First-principles data

P63/mmc Nb2AlC(0001) on Fm-3m MgO(100) was studied in r²SCAN+rVV10 with HSE06 band edges (remark: this method failed a lab check: a barrier's change between two metals on one substrate), where its n-SBH equals 2.68 eV and its p-SBH equals 4.01 eV.

Within r²SCAN+U, Bi2NiTeO8 (Cmmm, no. 65) is found to have a stiffness coefficient c11 of 285 GPa, a stiffness coefficient c12 of 17.4 GPa, a stiffness coefficient c13 of 166 GPa, a stiffness coefficient c22 of 318 GPa, a stiffness coefficient c23 of 66.3 GPa and a stiffness coefficient c33 of 273 GPa.

Ba3BiPu2O9 (P-3m1, no. 164) was studied in hybrid DFT (HSE06), where its calculated minimum direct band gap equals 2.23 eV.

Within DFT (r2SCAN), HfPd3Pt4 (Immm, no. 71) is found to have a modulus of rigidity (G) of 81.6 GPa, a tensile modulus of 218 GPa, a Poisson ratio of 0.34, a density of 17.1 g/cm3, a bulk modulus (K) of 226 GPa and a universal anisotropy index A^U of 0.64.

NH4MnAs3S6 (R3) was studied in r²SCAN and PBEsol+U, where its εs equals 11.1.

Within DFT (r2SCAN), InTa7O19 (P-6c2, no. 188) is found to have a F_vib(50 K) of 69 meV/atom, a F_vib(100 K) of 67 meV/atom, a F_vib(200 K) of 57 meV/atom, a F_vib(298 K) of 40 meV/atom, a F_vib(600 K) of -48 meV/atom and a F_vib(1000 K) of -220 meV/atom.

Sn2MoS2Se4 (P-3m1, no. 164) was studied in hybrid DFT (HSE06), where its calculated band-gap energy equals 0.00 eV.

Within DFT (r2SCAN), K2NiF4-type dicalcium germanate is found to have a max. polar LO freq. of 808 1/cm.

Within r²SCAN with HSE06 band edges, a substitutional aluminum impurity at the beryllium site (AlBe) in BeCdSi2P4 (I-4, no. 82) is found to have a transition level ε(1+/0) measured from the VBM of 2.02 eV and a transition level ε(1+/0) measured down from the CBM of 0.04 eV.

The (110) surface of monoclinic wolframite scandium orthoniobate (film thickness 3.7 Å) was studied in GAM, where its calculated Eg^dir equals 3.397 eV. As measured, ScNbO4 (P2/c) has an optical gap of 4.8 eV (from a fit with excitons, not a Tauc plot, at room temperature, by diffuse reflectance, on a powder).

A substitutional chlorine impurity at the selenium site (ClSe) (site 2 of 2) in Mg2Cd2Se3Te (C2, no. 5) (substituted fraction x = 1/12) was studied in DFT (r2SCAN), where its substitution energy E_sub equals 0.81 eV.

Within DFT (r2SCAN), SmB2C2 (P4/mbm, no. 127) is found to have a zz component of the B electric-field-gradient tensor in its principal axis system of 1.55 ×10²¹ V/m², a (Vxx − Vyy)/Vzz at the B site of 0.24, a magnitude of CQ(B) of 1.52 MHz, a maximum boron nuclear quadrupole resonance (NQR) frequency of 0.768 MHz, a zz component of the C electric-field-gradient tensor in its principal axis system of 2.00 ×10²¹ V/m² and a (Vxx − Vyy)/Vzz at the C site of 0.17.

Within r²SCAN+rVV10, TlCeHgTe3 (Cmcm, no. 63) is found to have a Tl 6s PDOS per atom integrated over occupied states of 1.9, a centre of gravity of the occupied Tl 6s states with respect to the top of the valence band of -5.21 eV, a Tl 6p PDOS per atom integrated over occupied states of 1.1, a Ce 5d PDOS per atom integrated over occupied states of 1.9, a Ce 4f PDOS per atom integrated over occupied states of 1.3 and a centre of gravity of the occupied Ce 4f states with respect to the top of the valence band of -0.14 eV.

Within r²SCAN+rVV10, Cs5AsSe4F2 (Amm2, no. 38) is found to have a nearest-neighbour bond length d(As–Se) of 2.31 Å and a nearest-neighbour bond length d(Cs–F) of 2.82 Å.

I4/mmm TiAl3(112) on F-43m GaP(110) was studied in r²SCAN+rVV10, where its closest atomic contact across the interface equals 2.42 Å and its interface dipole barrier equals -0.465 eV.

Within r²SCAN+U, the (10-4) surface of CaFeF5 (P21/c, no. 14) (terminated by half a plane of F, with half a plane of CaFeF, half a plane of F and 2 F beneath, from the bulk band edges) is found to have a conduction band minimum below the vacuum level of 4.36 eV.